Simulation summary

compound & symmetry & case & functional & remark & atomic volume [Å³ per atom] & observed \\
\hline
Tl$_2$BaO$_2$ & R-3m & - & r²SCAN+rVV10 & - & 22.2 & - \\
VMoS4F & P-1 & - & r²SCAN+rVV10 & - & 17.3 & - \\
CrRhPd6 & P4/mmm & - & r2SCAN meta-GGA & doubtful & 14.7 & - \\
InSiS & R-3m & - & r²SCAN+rVV10 & - & 24.4 & - \\
Na$_7$LiCd$_4$SnGe$_3$S$_{16}$ & P1 & - & r²SCAN+rVV10 & - & 24.6 & - \\
MnCuAu$_2$ & I4/mmm & - & r2SCAN meta-GGA & - & 15.5 & - \\
Pd$_5$AuIn$_4$ & P4/mmm & biaxial ε$_∥$ = +2%, (100) plane & DFT (PBEsol) & - & 16.9 & - \\
rocksalt InP & Fm-3m & biaxial ε$_∥$ = -1.5%, (001) plane & DFT-LDA & - & 19.4 & unstrained InP (F-43m): volume = 25.03 Å³/atom (diffraction) \\
Ra$_2$AmNbO$_6$ & Fm-3m & - & r2SCAN meta-GGA & - & 16.2 & - \\
ZnWS$_4$ & C2/c & - & r²SCAN+rVV10 & - & 21.7 & - \\
CaCePd2As2 & P-3m1 & - & DFT (PBEsol) & - & 20.2 & - \\
CrFeNi3 & C2/m & - & r2SCAN meta-GGA & - & 11.3 & - \\
ZnSnO$_2$ & Pbca & - & HSE06 hybrid DFT & - & 16.6 & - \\
orthorhombic-I ZrO$_2$ & Pbca & - & r2SCAN meta-GGA & - & 11.8 & ZrO2 (P21/c): volume = 11.70 Å³/atom (diffraction) \\
BaAl & Pm-3m & - & PET-OMAD-S (machine-learned potential) & - & 33.6 & - \\
Hf4Ta2Zn3C3 & C2/c & - & r2SCAN meta-GGA & - & 15.5 & - \\
ReOs & Pmma & - & r2SCAN meta-GGA & - & 14.3 & - \\
HfZrTa$_2$Ge$_2$ & I4mm & - & r2SCAN meta-GGA & - & 18.4 & - \\
LaDyO$_3$ & Ia-3 & disordered solid solution & r2SCAN meta-GGA & - & 16.6 & - \\
A15 Cr$_3$Ga & Pm-3n & - & optB88-vdW & - & 12.0 & volume = 12.58 Å³/atom (diffraction) \\
In$_3$AlAs$_3$Sb & R3m & - & r2SCAN meta-GGA & - & 28.7 & - \\
Zr2TiO4 & Fmmm & - & SevenNet-l3i5 (machine-learned potential) & - & 12.2 & - \\
K4BaGe3O9 & C2 & - & r2SCAN meta-GGA & - & 17.3 & volume = 17.34 Å³/atom (diffraction) \\
Sr$_9$Sn$_3$O$_2$ & P-3m1 & - & r2SCAN meta-GGA & - & 30.6 & - \\